DFT results

Crystal, Functional, Mean atomic volume [A^3/atom], experiment
α-Ta5Si3, vdW-DF2, 16.8, volume = 15.76 Å³/atom (diffraction)